DFT results

Compound	Space group	System	expt.	Theory	Theoretical E_g [eV]
MgO2	Pa-3	-	MgO2 (Pa-3): optical gap 4.41 eV (nanostructure, UV-Vis absorption)	HSE06	6.35
Te2I2Br2	P1	-	-	HSE06	1.75
Hf2Nb2C3	C2/m	-	-	HSE06	0.00
Ir4PdPt3	I4/mmm	on the lattice of Co4PdPt3	-	LDA	0.00
WIn2OF5	I4mm	-	-	optPBE-vdW	0.00
Rb5H4Cl	Immm	-	-	HSE06	4.19
Sc8Te3Se9	C2	+4.5% biaxial strain in the (010) plane	-	LC-ωPBE	5.80
HfZrO4	P-4m2	+3% shear strain between [001] and [110]	-	PBEsol	4.22
Tl4PbSe3	I4/mcm	-	Tl4PbSe3 (tetragonal, P4/ncc): band gap 0.34 eV (single crystal, ellipsometry / UV-vis diffuse reflectance)	HSE06 with spin-orbit coupling	0.00
CsK5P2	P3m1	-	-	HSEsol	0.73
perovskite SmScO3	-	(100) face, film thickness 5.7 Å	SmScO3 (Pnma): band gap 5.55 eV (film, ellipsometry)	HISS	5.04
LaFeO3	R-3c	up-up-down-down magnetic structure	-	PBEsol+U	1.70
CaZn2(AsO4)2	P-1	-	-	HSE06	4.94
CsSrGaS3	Cmcm	-	-	HSE06	2.83
Y3GaSi3	Imm2	-	-	HSE06	0.00
LaRuIrB2	I-4m2	-	-	PBEsol	0.00